composition & method & volume of the conventional unit cell \\
\hline
H8C5N2O (P-1, Z = 2, 293 K, diffraction) & experiment & 312.3 Å³, or 9.76 Å³ per atom \\